Computed values

When Sr3CoIrO6(11-20) surface in R-3c (2 Sr termination above 2 O, from the bulk band edges) is calculated with hybrid DFT (HSE06), the valence band maximum below the vacuum level is 3.17 eV.

We ran DFT (r2SCAN) on Ca4MgF10 in I4/m and found that its electric field gradient V_zz at Ca is 0.54 ×10²¹ V/m², its electric field gradient asymmetry η at the calcium nucleus is 0.80, its absolute value of the nuclear quadrupole coupling constant of calcium is 0.528 MHz, its highest Ca NQR frequency is 0.105 MHz, its electric field gradient V_zz at Mg is 0.006 ×10²¹ V/m² and its electric field gradient asymmetry η at the magnesium nucleus is 0.00.

We ran rMS-RPBEl on MgSnZnSe3 in P3m1 and found that its calculated band gap is 0.00 eV.

When ZrIr2SiGe in I4mm is calculated with DFT (r2SCAN), the electronic density of states near the Fermi level (within about 0.4 eV) is 0.340 states/eV per atom.

We ran r2SCAN+rVV10 on C6H5Br3Se in C2/c and found that its cell volume per atom is 15.7 Å^3/atom. When it is measured, the volume is 15.66 Å³/atom (203 K, diffraction).

We ran r2SCAN+U on RbCe2Br7 in Cmmm and found that its average partial charge on rubidium by Bader partitioning is 0.92 e, its average partial charge on cerium by Bader partitioning is 2.01 e and its average partial charge on bromine by Bader partitioning is -0.71 e.

When TaVIr2 in P4/mmm (2 + 2 superlattice) is calculated with DFT (r2SCAN), the cell volume per atom is 14.8 Å^3/atom.

When HgZrS2 in C2/m is calculated with G₀W₀@r2SCAN, the hot-electron lifetime at 2 eV (G0W0) is 2.89 fs, the inelastic mean free path (IMFP) of 2 eV electrons from G₀W₀ is 1.1 nm, the inelastic mean free path (IMFP) of 5 eV electrons from G₀W₀ is 1.0 nm, the τ_h at 2 eV (G₀W₀) is 5.4 fs and the hole IMFP at 2 eV (G0W0) is 1.9 nm.

When BaSrF4 in P4/mmm (at 300 K) is calculated with DFT (r2SCAN), the grain-interior phonon thermal conductivity parallel to a at 100 nm grain size is 4.1 W/m·K, the intragranular κ_lat along the b axis (grain size 100 nm) is 4.1 W/m·K and the lattice contribution to the thermal conductivity along c within one grain of size 100 nm is 3.2 W/m·K.

When BaSr3Pd in I4mm is calculated with DFT-LDA, the calculated band gap is 0.00 eV.

We ran DFT (r2SCAN) on Co8Al in I4/mmm and found that its magnetization M is 1.54 μB/atom.

When half-Heusler TiNiSn (temperature: 300, grain: 1) is calculated with DFT (r2SCAN), the c-axis κ_lat at 300 K from first-principles Boltzmann transport (r²SCAN) is 17.69 W/m·K. In experiments on it, the thermal conductivity is 7 W/(m K) (half-Heusler, 298 K, cast, total).

We ran r2SCAN+rVV10 on La4IrNSe2 in P2/m and found that its ρλ product along the least favorable axis is 43.6 ×10⁻¹⁶ Ω m².

We ran r2SCAN+rVV10 with HSE06 band edges on F vacancy in Sc2CF2 in P-3m1 and found that its charge-state transition level (+/0) referenced to the VBM is 1.83 eV and its charge-state transition level (+/0) under the CBM is 0.02 eV.

When Mn2Pd6B in P4/mmm is calculated with DFT (r2SCAN), the bulk elastic modulus is 159 GPa.

We ran r2SCAN shifted to the HSE06 gap on KBCF6 in P21/c and found that its zero-frequency electronic refractive index is 1.37, its optical dielectric constant is 1.89, its refractive index at 589 nm is 1.38, its long-wavelength birefringence is 0.023, its birefringence value (Δn) at λ = 589 nm is 0.023 and its ν_d is 120.